DFT-r2SCAN run on AgZnMn4Se8 [F-43m] finished: net magnetization = 1.07 μB per atom
r²SCAN+rVV10 run on tetragonal Hg₂PoSe [I4̄2d, No. 122] finished: net magnetization = 0.00 μB per atom
BEEF-vdW run on CeBiTe [P4/nmm], -4.5% biaxial strain in the (100) plane, other dimensions held finished: net magnetization = 0.26 μB per atom
DFT-r2SCAN run on Ge6SiO8 [F-43m] finished: net magnetization = 0.00 μB per atom
r²SCAN+rVV10 run on K3CeNp3S8 [R-3m] finished: net magnetization = 0.00 μB per atom
DFT-r2SCAN run on rhombohedral KLaTe₂ [R3̄m, No. 166] finished: net magnetization = 0.00 μB per atom
DFT-r2SCAN run on Nb5N6 [P63/mcm] finished: net magnetization = 0.00 μB per atom
DFT-r2SCAN run on tetragonal Ta₃Re₂C₃ [I4/mmm, No. 139] finished: net magnetization = 0.00 μB per atom
r²SCAN+U+rVV10 run on monoclinic BaPb₂MnCl₈ [P2/m, No. 10] finished: net magnetization = 0.00 μB per atom
r²SCAN+rVV10 run on Cr2GeC MAX phase [P63/mmc] finished: net magnetization = 0.12 μB per atom
DFT-PBEsol run on orthorhombic VTaO₄ [F222, No. 22] (remark: not the ground state) finished: net magnetization = 0.00 μB per atom
r²SCAN+U run on orthorhombic Rb₄YPu₃O₁₂ [Immm, No. 71] finished: net magnetization = 0.00 μB per atom
DFT-r2SCAN run on monoclinic La₃Co₂Cu [P2₁/c, No. 14] finished: net magnetization = 0.00 μB per atom
DFT-r2SCAN run on orthorhombic Ca₂Hf₃S₈ [Pbam, No. 55] finished: net magnetization = 0.00 μB per atom
LDA+U run on orthorhombic CrFCl₂ [Immm, No. 71], +2% (001) biaxial strain finished: net magnetization = 0.75 μB per atom
SCAN run on orthorhombic Cu₂CdSnO₄ [Imm2, No. 44] (remark: not the ground state) finished: net magnetization = 0.25 μB per atom
DFT-r2SCAN run on orthorhombic NiAsS [Pca2₁, No. 29] finished: net magnetization = 0.24 μB per atom
DFT-PBEsol run on post-perovskite CaIrO₃ finished: net magnetization = 0.08 μB per atom [expt.: saturation moment per atom = 0.008 μB (polycrystal, 5 K, SQUID magnetometry)]
DFT-r2SCAN run on orthorhombic Mg₂SeS [Pmc2₁, No. 26] finished: net magnetization = 0.00 μB per atom
DFT-r2SCAN run on tetragonal SrVMnP₂ [I4̄m2, No. 119] finished: net magnetization = 0.40 μB per atom
DFT-r2SCAN run on tetragonal Fe₂Pd₃Ag [P4/mmm, No. 123] finished: net magnetization = 1.21 μB per atom
DFT-PBEsol run on tetragonal AgMn₂GaTe₄ [I4̄2m, No. 121], lattice parameters set to AgMn₂InTe₄ values finished: net magnetization = 0.00 μB per atom
B3LYP run on orthorhombic BiAu₁₇Al₁₈S₃₆ [Amm2, No. 38] finished: net magnetization = 0.00 μB per atom
r²SCAN+U run on triclinic AgPu₂F₈ [P1̄, No. 2] finished: net magnetization = 0.82 μB per atom